Computed values

scheelite-type LuVO4 (space group I41/a) was studied in r²SCAN, where its calculated smallest direct gap equals 2.902 eV. In the lab, LuVO4 (I41/amd) shows a band gap of 3.79 eV (normal-incidence reflectance maximum).
Within r2SCAN shifted to the HSE06 gap, Ag2CdGeS4 (space group Pmn21) is found to have a calculated onset above band gap of 0.18 eV, an onset of direct absorption at 10 per μm of 3.27 eV, a direct absorption at 589 nm of 2.4 per μm and an efficiency of an ideal solar cell 0.5 μm thick by direct absorption of 23.0 %.
SrIn2 (space group Imma) was studied in r²SCAN, where its field gradient Vzz (Sr) equals 1.26 ×10²¹ V/m², its field gradient's asymmetry (Sr) equals 0.07, its quadrupole coupling size (Sr) equals 9.33 MHz, its highest NQR line (Sr) equals 1.55 MHz, its field gradient Vzz (In) equals -2.39 ×10²¹ V/m² and its field gradient's asymmetry (In) equals 0.49.
Within r²SCAN, MgCd2Y3Cu3 (space group Amm2) is found to have a volume of 20.8 Å³ per atom.
a Fe5AlSi4(112) slab (space group P4/mmm) (non-spin-polarized) was studied in r²SCAN, where its work function equals 4.84 eV.
Within r2SCAN+rVV10, FeTe (space group Cmme) is found to have a volume of 25.1 Å³ per atom. Measurements on FeTe (P63/mmc) find a volume of 17.67 Å³/atom (diffraction).
Within r2SCAN+rVV10, AgTaTe4 (space group P-1) is found to have a formation energy of -0.22 eV per atom.
A chemically disordered alloy of Sr2V0.25Ir0.75O4 (space group I4/mmm) was studied in r2SCAN+U, where its mean nearest neighbour distances (V–O) equals 1.91 Å and its mean nearest neighbour distances (Ir–O) equals 2.01 Å.